Calculated properties

Cd<sub>2</sub>Pb<sub>2</sub>ZnSe<sub>5</sub> [R3m] / LDA / calculated E<sub>gap</sub>: 0.58 eV
Ca<sub>6</sub>Pd<sub>2</sub>Au [Immm] / r²SCAN / mean Bader basin volume V<sub>Bader</sub> of Ca: 19.7 Å^3 / mean Bader basin volume V<sub>Bader</sub> of Pd: 42.2 Å^3 / mean Bader basin volume V<sub>Bader</sub> of Au: 53.2 Å^3
BaSbO<sub>3</sub> [C2/m], at the lattice parameters of BaBiO<sub>3</sub> / r²SCAN / calculated E<sub>gap</sub>: 1.06 eV; vs expt.: unstrained BaSbO3 (breathing-distorted cubic perovskite, Fm-3m): smallest direct gap = 2.54 eV (powder, 300 K, diffuse reflectance spectroscopy)
Ba<sub>2</sub>GaTaO<sub>6</sub> [Fm-3m], p-type transport / HSE06 with spin–orbit coupling / Seebeck coefficient at 600 K and a carrier concentration of 1e+18 cm⁻³: 816 uV/K / Seebeck coefficient at 600 K and a carrier concentration of 1e+19 cm⁻³: 618 uV/K / Seebeck coefficient at 600 K and a carrier concentration of 1e+20 cm⁻³: 420 uV/K / Seebeck coefficient at 600 K and a carrier concentration of 1e+21 cm⁻³: 225 uV/K